Experimental results

composition & method & unit cell volume [Å³] \\
\hline
RbReO4 (H0_4, I41/a, 24 atoms per cell) & experiment & 446 \\
Ag2BaSiSe4 (tetragonal, I-42m, Z = 2) & experiment & 411 \\
NiSe (NiAs type, P63/mmc, Z = 2, 293 K, X-ray powder diffraction) & experiment & 62 \\
FeAl2 (I4/mmm, Z = 2, powder XRD) & experiment & 78 \\
Fe(OH)2 (P-3m1, 5 atoms per cell) & experiment & 42 \\
PrO2 (C1, cubic, Fm-3m, Z = 4) & experiment & 158 \\
BaC2 (I4/mmm, 6 atoms per cell) & experiment & 136 \\
NaC3O6NH8S (P21/c, 80 atoms per cell, 298 K, diffraction) & experiment & 755 \\
TaFe2 (C14, P63/mmc, 12 atoms per cell) & experiment & 159 \\
NdO (rock salt, Fm-3m, 8 atoms per cell, phase prepared at high pressure) & experiment & 125 \\
LiYF4 (scheelite, I41/a, Z = 4, single crystal) & experiment & 287 \\
LiCSO3F3 (P21/c, Z = 4, 293 K, diffraction) & experiment & 495 \\